Crystal, Space group, Case, Theory, Remark, Result, experiment
hexagonal BaNiSb, "P6₃/mmc, hexagonal", -, r²SCAN+rVV10, -, crystallographic density D_x 6.37 g/cc; formation energy with respect to competing phases 124 meV/atom; cohesive energy 4.01 eV per atom; D(E_F) 0.84 per eV per atom, -
orthorhombic C, "Fmmm, orthorhombic", "ultrathin sheet, 2-layer slab", rev-vdW-DF2, -, cleaving energy 0.39 J/m^2, -
NbGa3, I4/mmm, -, r²SCAN, -, calculated electronic band gap 0.00 eV, -
orthorhombic CoSnSb, "Pmn2₁, orthorhombic", -, r²SCAN, -, V/N 20.1 Å3/atom, -
MgZn3Se4, Cm, -, PET-OMAD-S (machine-learned potential), -, polycrystalline transverse sound velocity 2.151 km/s; θ_D from the mean sound velocity 251.3 K, -
tetragonal RbLaF₄, "I4₁/amd, tetragonal", -, GGA-PBEsol, -, magnetization M 0.00 μB per atom, -
rock salt CaTe, -, under biaxial strain of -3% in the (111) plane, GGA-PBEsol, -, a 6.222 Å; crystallographic density D_x 4.633 g/cc; ⟨d_NN⟩ 3.111 Å; shortest Te–X distance (X in the first shell) 3.111 Å; largest Te–ligand distance in the first coordination shell 3.111 Å; strain perpendicular to the (111) plane 2.573 %, "unstrained CaTe (B1, Fm-3m): density = 4.33 g/cm³; unstrained CaTe (NaCl type, Fm-3m): a = 6.356 Å (298 K)"
orthorhombic BaAu₂SnSe₄, "I222, orthorhombic", -, r²SCAN+rVV10, -, crystallographic density D_x 6.96 g/cc; formation energy with respect to competing phases 22 meV/atom; cohesive energy 3.82 eV per atom, -
hexagonal La₂O₃, -, -, PET-OMAD-S (machine-learned potential), doubtful: it relaxed to a cell whose proportions differ from the given one's by over 8%, lowest Γ-point phonon frequency excluding acoustic modes (imaginary reported as negative) 116.2 cm-1, -
trigonal ScYAlN₃, "P3m1, trigonal", -, PET-MAD-S 1.6 (machine-learned potential), without LO-TO splitting, highest Γ-point phonon frequency 706 cm-1, -
RbAuI3, C2/m, -, HSEsol, -, calculated minimum direct energy gap 1.39 eV; crystallographic density D_x 5.46 g/cc; formation energy with respect to competing phases -25 meV/atom, -
rock salt BP, -, -, GGA-PBE, -, DOS near E_F (about ±0.2 eV) 0.382 states/eV per atom; average Fermi velocity 11.01 10⁵ m/s; energy relative to zinc blende 1067 meV/atom, -
orthorhombic InBr, "Cmcm, orthorhombic", -, DFT-LDA, -, calculated electronic band gap 0.59 eV, "band gap = 2.13 eV (an indirect exciton gap, at 2 K, by wavelength-modulated absorption, on a single crystal)"
rock-salt ScSe, Fm-3m, -, r²SCAN, -, V/N 20.3 Å3/atom, volume = 20.09 Å³/atom (diffraction)
tetragonal NaCu₃P, "P4/nmm, tetragonal", NM calculation, r²SCAN+rVV10, -, crystallographic density D_x 5.60 g/cc; cohesive energy 3.61 eV per atom; D(E_F) 0.338 per eV per atom, -
Ba2LaGaO5, Pbcm, -, r²SCAN, -, electronic contribution to the dielectric constant from r2SCAN 4.06, -
PdCu3Zn4, Im-3m, -, r²SCAN, -, magnetization M 0.00 μB per atom, -
orthorhombic SrPd₂H₃, "Immm, orthorhombic", -, GGA-PBEsol, -, crystallographic density D_x 7.27 g/cc; D(E_F) 0.14 per eV per atom, -
monoclinic SrMg₃TiN₄, "Cm, monoclinic", -, r²SCAN, -, E_f -1.23 eV per atom, -
OsSbP, Pmn21, -, r²SCAN+rVV10, -, E_f -0.28 eV per atom, -
tetragonal LuScP₂O₈, "I4̄m2, tetragonal", -, AM05, -, orientationally averaged effective hole mass (harmonic average) 2.646 m_0; LuPO₄–ScPO₄ mixing energy (I41/amd endmembers as reference) 8.848 meV/atom, -
RaMnO2, Cmce, -, r²SCAN+U, -, calculated minimum direct energy gap 1.36 eV, -
tetragonal MoTcZn, "I4mm, tetragonal", -, r²SCAN, -, magnetization M 0.00 μB per atom, -
hexagonal ThFe₅, "P6/mmm, hexagonal", "double counting: fixed, kelvin: 600", "PBEsol+DMFT at 600 K with a fixed double counting, paramagnetic", -, "DMFT bandgap E_g in the PM phase 0.0 eV; DMFT mass enhancement 3.5; electronic specific heat coefficient γ per formula unit from dynamical mean-field theory 156.8 mJ/(mol K²); largest long-time local moment (z component, paramagnetic DMFT) 1.6 Bohr magnetons; largest DMFT instantaneous local moment m_inst along the spin quantisation axis 2.28 Bohr magnetons", -